Computed values

PbSi4O9 [C2] by DFT (PBEsol) (remark: without LO-TO splitting) -> ω<sub>max</sub>(Γ) 1034 cm-1
AuNiTi<sub>2</sub> [P4mm], (100) in-plane biaxial strain of +2.4%, no out-of-plane cell relaxation by r2SCAN meta-GGA (remark: without LO-TO splitting) -> ω<sub>max</sub>(Γ) 278 cm-1
Ag<sub>5</sub>YBa<sub>2</sub>S<sub>6</sub> [C2/m], -0.5% equibiaxial strain in (010) by r2SCAN meta-GGA (remark: without LO-TO splitting) -> ω<sub>max</sub>(Γ) 328 cm-1
ordered Cd<sub>0.25</sub>Hg<sub>0.5</sub>Zn<sub>0.25</sub>Te [P-4m2] by r2SCAN meta-GGA (remark: without LO-TO splitting) -> ω<sub>max</sub>(Γ) 172 cm-1
Fe3Al [Fm-3m] by HSE06 hybrid DFT (remark: without LO-TO splitting) -> ω<sub>max</sub>(Γ) 295 cm-1
SnPtRhSc [I-4m2] by DFT (PBEsol) (remark: without LO-TO splitting) -> ω<sub>max</sub>(Γ) 271 cm-1
HP-bismuth oxide [P31c], +0.8% equibiaxial strain in (10-10) by DFT (PBEsol) (remark: without LO-TO splitting) -> ω<sub>max</sub>(Γ) 540 cm-1
half-Heusler SnIrNb by r2SCAN meta-GGA (remark: without LO-TO splitting) -> ω<sub>max</sub>(Γ) 194 cm-1
Ca2GaTaO6 [P21/c] by r2SCAN meta-GGA (remark: without LO-TO splitting) -> ω<sub>max</sub>(Γ) 827 cm-1
BaPb2SnTe4 [P2/m] by SevenNet-l3i5 (machine-learned potential) (remark: without LO-TO splitting) -> ω<sub>max</sub>(Γ) 105 cm-1
MgCsRbBrCl<sub>3</sub> [I4mm] by PBEsol+D3(BJ)+SOC (remark: without LO-TO splitting) -> ω<sub>max</sub>(Γ) 292 cm-1
AlLaPAs [Cm] by PET-OMat-S+D3(BJ) (machine-learned potential) (remark: without LO-TO splitting) -> ω<sub>max</sub>(Γ) 452 cm-1
Zn<sub>2</sub>CuPd [Fm-3m] by GAM (remark: without LO-TO splitting) -> ω<sub>max</sub>(Γ) 206 cm-1
GaMg<sub>2</sub>CsSe<sub>4</sub> [I-42m] by PET-OMAD-S (machine-learned potential) (remark: without LO-TO splitting) -> ω<sub>max</sub>(Γ) 244 cm-1
GeO2 [Pnma] by SevenNet-0 (machine-learned potential) (remark: without LO-TO splitting) -> ω<sub>max</sub>(Γ) 753 cm-1; vs expt.: GeO2 (rutile, P42/mnm): highest zone-centre phonon = 870 cm⁻¹ (single crystal, B2g, Raman)
ScZn<sub>2</sub>LiO<sub>4</sub> [I-42m] by rigid-ion Morse (force field) (remark: without LO-TO splitting) -> ω<sub>max</sub>(Γ) 731 cm-1
N (nitrogen) [P-1], at p = 2 GPa by PET-MAD-S 1.6+D3(BJ) (machine-learned potential) (remark: doubtful: it relaxed to a cell whose proportions differ from the given one's by over 8%; without LO-TO splitting) -> ω<sub>max</sub>(Γ) 2432 cm-1; vs expt.: N2 (Pa-3) at ambient pressure: highest zone-centre phonon = 2328 cm⁻¹ (Raman)
Sn<sub>2</sub>PtSrSi [I4mm] by r2SCAN meta-GGA (remark: without LO-TO splitting) -> ω<sub>max</sub>(Γ) 357 cm-1
rhombohedral Bi [R-3m], -1.6% biaxial strain in the (11-20) plane by PET-OMat-S (machine-learned potential) (remark: without LO-TO splitting) -> ω<sub>max</sub>(Γ) 107 cm-1; vs expt.: unstrained Bi (rhombohedral, R-3m): highest zone-centre phonon = 90 cm⁻¹ (single crystal, 300 K, Raman scattering)
AgRhTi<sub>4</sub> [P4/mmm] by DFT (PBEsol) (remark: without LO-TO splitting) -> ω<sub>max</sub>(Γ) 329 cm-1
SnAl<sub>2</sub>ZnN<sub>4</sub> [I-4] by r2SCAN+D3(BJ) (remark: without LO-TO splitting) -> ω<sub>max</sub>(Γ) 725 cm-1
CaLaAlO4 [I4mm] by r2SCAN meta-GGA (remark: without LO-TO splitting) -> ω<sub>max</sub>(Γ) 721 cm-1
SnInTe [R-3m] by r2SCAN+rVV10 (remark: without LO-TO splitting) -> ω<sub>max</sub>(Γ) 203 cm-1
SnPb<sub>4</sub>STe<sub>4</sub> [R-3m] by DFT (PBEsol) (remark: without LO-TO splitting) -> ω<sub>max</sub>(Γ) 182 cm-1